Calculated properties

[DFT-HSE06] La3Y5O12 in P1: electronic dielectric constant = 3.64, optical refractive index = 1.91, double refraction = 0.003, reflectance in the transparent region below the gap = 0.097, electronic polarisability = 36.2 Å³ per formula unit
[DFT-HSE06] CuNiFe4O8 in C2/m: electronic dielectric constant = 5.43, optical refractive index = 2.33, double refraction = 0.087, reflectance in the transparent region below the gap = 0.159, electronic polarisability = 20.9 Å³ per formula unit
[r²SCAN+D3] paratellurite (TeO2): electronic dielectric constant = 5.13 [measured: electronic permittivity 5.38 (alpha, tetragonal paratellurite, single crystal, along c, 300 K, FT-IR reflectance)]
[DFT-HSE06] V2Si4O11 in P-1: electronic dielectric constant = 3.04, optical refractive index = 1.74, double refraction = 0.116, reflectance in the transparent region below the gap = 0.074, electronic polarisability = 19.0 Å³ per formula unit
[DFT-r2SCAN] Na5VO5 in Pbcm: electronic dielectric constant = 2.86, ionic permittivity = 4.21, optical refractive index = 1.69, double refraction = 0.021, reflectance in the transparent region below the gap = 0.066, electronic polarisability = 13.7 Å³ per formula unit
[DFT-HSE06] KNa2AuO2 in Pnnm: electronic dielectric constant = 3.18, optical refractive index = 1.78, double refraction = 0.041, reflectance in the transparent region below the gap = 0.079, electronic polarisability = 10.8 Å³ per formula unit
[DFT-HSE06] Ca2CdP2 in Cmc21: electronic dielectric constant = 7.96, optical refractive index = 2.82, double refraction = 0.044, reflectance in the transparent region below the gap = 0.227, electronic polarisability = 19.8 Å³ per formula unit
[r²SCAN and r²SCAN+rVV10] Cs3CdCl5 in I4/mcm: electronic dielectric constant = 2.65, ionic permittivity = 4.32, optical refractive index = 1.63, double refraction = 0.006, reflectance in the transparent region below the gap = 0.057, electronic polarisability = 26.3 Å³ per formula unit